When Ca3Zr2NbN6 in C2/m, No. 12 is calculated with r2SCAN, the stiffness coefficient c11 is 394 GPa, the stiffness coefficient c12 is 93.3 GPa, the stiffness coefficient c13 is 81.6 GPa, the stiffness coefficient c22 is 396 GPa, the stiffness coefficient c23 is 82.5 GPa and the stiffness coefficient c33 is 363 GPa.

We ran HSE06 on AgGaCl4 in P-42c, No. 112 and found that its calculated min. direct gap is 4.64 eV and its calculated energy gap including spin-orbit interaction is 4.55 eV.

When CsLaSn2O6 in P4/mmm, No. 123 (uniaxial [001] strain of -1.5%, laterally clamped) is calculated with r2SCAN+rVV10, the average electron effective mass is 0.22 m_e.

We ran r2SCAN+D3(BJ) on MgBi2Te4 in R-3m, No. 166 and found that its volume per atom is 32.4 Å³/atom.

When BaNi12B6 in R-3m is calculated with r2SCAN, the resistivity × MFP, worst axis is 18.2 ×10⁻¹⁶ Ω m².

We ran HSE06 on Ca2AgZn2P3 in P63/mmc, No. 194 and found that its calculated bandgap is 0.31 eV.

When Na2TcBr6 in P21/c, No. 14 is calculated with r2SCAN+rVV10, the largest local spin moment inside an integration sphere is 2.20 μ_B, the average spin splitting in the highest 1 eV of occupied states is 0.021 eV, the average spin splitting in the lowest 1 eV of unoccupied states is 0.006 eV and the ΔE (lowest non-altermagnetic order minus lowest altermagnetic order) is 0.0 meV per magnetic atom.

When FeCo2Ni in P4/mmm is calculated with r2SCAN, the principal EFG component V_zz at the Ni site is -1.04 ×10²¹ V/m², the quadrupole asymmetry parameter for nickel is 0.00, the magnitude of C_Q(Ni) is 4.07 MHz and the highest NQR transition frequency for Ni is 2.04 MHz.

When K4U3PuO12 in C2/m is calculated with r2SCAN+U, the average Bader volume of K is 18.5 Å3, the average Bader volume of U is 14.9 Å3, the average Bader volume of Pu is 16.2 Å3 and the average Bader volume of O is 15.5 Å3.

When MnAu4Sn in P4/mmm is calculated with r2SCAN (remark: metallic, and in good metals electrons carry most of the heat), the B/G is 4.77, the v_l is 3.18 km/s, the transverse wave speed c_T is 1.29 km/s, the average sound velocity is 1.46 km/s, the Debye temperature θ_D is 164 K and the minimum phonon thermal conductivity is 0.46 W/mK.

We ran PBEsol ΔSCF, scaled to measurement on LiBaGa2AlN4 in I4/m, No. 87 and found that its est. first 4f-to-5d transition energy of Ce(III) in absorption is 2.10 eV.

When Ga12Al6Ge in R-3, No. 148 is calculated with r2SCAN, the Ge 4s PDOS per atom integrated over occupied states is 1.4, the occupied Ge 4s band center relative to the Fermi level is -8.09 eV, the Ge 4p PDOS per atom integrated over occupied states is 2.5 and the occupied Ge 4p band center relative to the Fermi level is -3.62 eV.

We ran r2SCAN on BaLa2Ta2N6 in I4/mmm, No. 139 and found that its imaginary part of the dielectric constant due to interband transitions at 0.5 eV is 0.14, its imaginary part of the dielectric constant due to interband transitions at 0.75 eV is 0.13, its imaginary part of the dielectric constant due to interband transitions at 1 eV is 0.19, its imaginary part of the dielectric constant due to interband transitions at 1.25 eV is 3.1, its imaginary part of the dielectric constant due to interband transitions at 1.5 eV is 4.0 and its imaginary part of the dielectric constant due to interband transitions at 2 eV is 2.7.

We ran r2SCAN+rVV10 on TiSe in P21/m, No. 11 and found that its plasma frequency ω_p is 2.27 eV, its rms Fermi velocity ⟨v_F²⟩^(1/2) is 2.82 ×10⁵ m/s, its λ × ρ_0 is 31.1 ×10⁻¹⁶ Ω m², its minimum plasma frequency is 1.40 eV, its largest principal plasma frequency is 2.60 eV and its ρλ product along the best axis is 23.1 ×10⁻¹⁶ Ω m².

When Sc6Zn5Si(010) surface in Cmmm, No. 65 (7.0 Å thick layer) is calculated with PET-OMAD-S (machine-learned potential), the surface energy σ is 1.38 J/m2.

We ran r2SCAN+rVV10 on Cs2Hg2UTe4 in P2/m, No. 10 and found that its average electron effective mass is 5.10 m_e.

When B migration by the vacancy mechanism in GaN (wurtzite, on Ga's site, paired with a vacancy of Ga, charge -3) is calculated with RPA+ on r2SCAN's orbitals (remark: this method missed its lab check), the 3D migration barrier is 2.19 eV.

When the P-3m1 PdTe2(0001)/P-3m1 HfS2(0001) interface is calculated with r2SCAN+rVV10 (remark: this method failed a lab check: work of separation), the W_sep is 0.28 J/m2.

When InGa3S5 in P21, No. 4 is calculated with r2SCAN+rVV10, the theoretical density is 3.89 g/cm^3, the energy above the lowest-energy combination of other phases is 55 meV/atom and the atomization energy per atom is 3.73 eV atom⁻¹.

We ran r2SCAN on Ge3STe2 in Cm, No. 8 and found that its reciprocal of the direction-averaged inverse hole effective mass is 0.257 m_e.

When YVO4 in Cmcm, No. 63 is calculated with rSCAN (remark: doubtful: it includes the strain energy of another functional's geometry), the energy per atom referenced to the I41/amd structure is 97.61 meV/atom.

When Na3In2GaO6 in P-31m, No. 162 (uniaxially strained by +1% along [0001]) is calculated with r2SCAN+rVV10+SOC, the strain energy is 0.833 meV/atom and the applied uniaxial stress (σ > 0 for tension) is 2.241 GPa.

When InScO2 in R-3m, No. 166 is calculated with SG4, the N(E) within ~0.2 eV of E_F is 0.250 states/eV per atom and the average band velocity magnitude at E_F is 3.934 10⁵ m/s.

When La2RhB10 in Pbam, No. 55 is calculated with r2SCAN, the real part ε_1 of the complex permittivity for 633 nm light is 5.7 and the optical dielectric constant (imaginary part, 633 nm) is 14.